Q: What does a learned potential, quasi-harmonic to first order, at constant pressure, on a structure that the potential relaxed and DFT didn't give for Al<sub>7</sub>Pd<sub>3</sub> in #229?
A: The heat capacity at constant pressure at 300 K by a learned potential is 229 J/(mol K).

Q: What does PBEsol give for AlN<sub>3</sub>ScY in #156?
A: The lowest ω<sub>opt</sub>(Γ) (< 0 if imaginary) is 146.5 cm-1, the average linear thermal expansion coefficient at 300 K is 8.984 ×10⁻⁶ K⁻¹, the linear thermal expansion coefficient perpendicular to the c axis at 300 K is 8.976 ×10⁻⁶ K⁻¹, the linear expansion coefficient α<sub>∥c</sub> at 300 K is 8.999 ×10⁻⁶ K⁻¹, the average Grüneisen parameter at 300 K is 1.925 and the C<sub>p</sub> at 300 K is 117.00 J/(mol K).

Task: estimate the PBEsol, harmonic result for Ir2ZnAl in P4/mmm (element: Zn).
Answer: ω<sub>upper</sub>/ω<sub>lower</sub> for the first phonon band gap (PBEsol, 1 if none) 1.15, phonon zero-point energy (ZPE) with the PBEsol functional 36.3 meV atom⁻¹, vibrational contribution to the entropy at T = 298 K from DFT-PBEsol 122.4 J/(mol K), phonon band centre of the Zn sublattice (DFT-PBEsol) 202 cm-1, PBEsol ⟨F⟩ of Zn 165 N/m and DFT-PBEsol per-axis ⟨u²⟩^(1/2) of Zn at T = 0 K 0.0376 Å

Q: What does a learned potential, quasi-harmonic to first order, at constant pressure, on a structure that the potential relaxed and DFT didn't give for Ca<sub>5</sub>Ge<sub>3</sub> in #140?
A: The heat capacity at constant pressure at 300 K by a learned potential is 194.4 J/(mol K).

Task: estimate the PBEsol result for sodium iodide (NaI) in #225.
Answer: average linear thermal expansion coefficient at 300 K 41.01 ×10⁻⁶ K⁻¹, average Grüneisen parameter at 300 K 1.742, C<sub>p</sub> at 300 K 52.08 J/(mol K) and entropy at 298.15 K 97.16 J/(mol K)
In the lab, NaI (Fm-3m) shows a linear thermal expansion coefficient of 45 10⁻⁶/K (295 K, compiled room-temperature measurements), a Grüneisen parameter of 1.71 (NaCl structure, from thermal data), a heat capacity of 52.1 J/(mol K) (298.15 K, evaluated compilation) and a standard entropy of 98.5 J/(mol K) (298 K).

Q: What does PET-OMAD-S (machine-learned potential) give for lithium niobite (LiNbO<sub>2</sub>)?
A: The lowest ω<sub>opt</sub>(Γ) (< 0 if imaginary) is 68.58 cm-1, the average linear thermal expansion coefficient at 300 K is 12.94 ×10⁻⁶ K⁻¹, the linear thermal expansion coefficient perpendicular to the c axis at 300 K is 8.378 ×10⁻⁶ K⁻¹, the linear expansion coefficient α<sub>∥c</sub> at 300 K is 22.06 ×10⁻⁶ K⁻¹, the average Grüneisen parameter at 300 K is 1.692 and the C<sub>p</sub> at 300 K is 76.72 J/(mol K).

Task: estimate the r2SCAN, harmonic result for YB6 in Pm-3m (element: Y, at: X).
Answer: ω<sub>upper</sub>/ω<sub>lower</sub> of the lowest phonon gap (r2SCAN, 1 if none) 1.52, r2SCAN zero-point vibrational energy 113.0 meV atom⁻¹, r2SCAN vibrational entropy at 298 K 98.7 J/(mol K), harmonic heat capacity C<sub>V</sub> at 298 K (r2SCAN) 94.5 J/(mol K), frequency of the softest phonon mode at X (r²SCAN meta-GGA, negative for an unstable mode) 10 cm-1 and centroid of the Y-projected phonon DOS calculated with r2SCAN 59 cm-1
Experiment gives Y0.142857B0.857143 (alloy, Pm-3m) a standard entropy of 13.5 J/(mol K) (300 K, relaxation and adiabatic calorimetry).

Q: What does a learned potential, harmonic, at constant volume, on a structure that the potential relaxed and DFT didn't give for B<sub>2</sub>La<sub>6</sub>N<sub>7</sub> in #12?
A: The harmonic heat capacity at 298 K by a learned potential is 292 J/(mol K).

Task: estimate the PBEsol result for LuRh<sub>2</sub> Laves phase.
Answer: lowest ω<sub>opt</sub>(Γ) (< 0 if imaginary) 54.37 cm-1, average linear thermal expansion coefficient at 300 K 8.668 ×10⁻⁶ K⁻¹, average Grüneisen parameter at 300 K 1.979, C<sub>p</sub> at 300 K 74.16 J/(mol K) and entropy at 298.15 K 115.41 J/(mol K)

Q: What does r2SCAN, harmonic, at constant volume give for B<sub>3</sub>NiV in #63 (element: Ni)?
A: The harmonic heat capacity C<sub>V</sub> at 298 K (r2SCAN) is 81.0 J/(mol K).

Q: What does PET-OMAD-S (machine-learned potential) give for chalcopyrite lithium gallium telluride (LiGaTe2) (at 0.5 GPa)?
A: The lowest ω<sub>opt</sub>(Γ) (< 0 if imaginary) is 42.67 cm-1, the average linear thermal expansion coefficient at 300 K is 14.16 ×10⁻⁶ K⁻¹, the average Grüneisen parameter at 300 K is 0.963, the C<sub>p</sub> at 300 K is 93.64 J/(mol K) and the entropy at 298.15 K is 152.40 J/(mol K).
Experimentally, LiGaTe2 (chalcopyrite, I-42d) at ambient pressure has a linear thermal expansion coefficient of 9.8 10⁻⁶/K (303 to 563 K, variable-temperature powder XRD).

Task: estimate the PET-OMAD-S (machine-learned potential) result for GaRh in #198.
Answer: lowest ω<sub>opt</sub>(Γ) (< 0 if imaginary) 94.05 cm-1, average linear thermal expansion coefficient at 300 K 11.82 ×10⁻⁶ K⁻¹, average Grüneisen parameter at 300 K 2.203, C<sub>p</sub> at 300 K 48.46 J/(mol K) and entropy at 298.15 K 68.52 J/(mol K)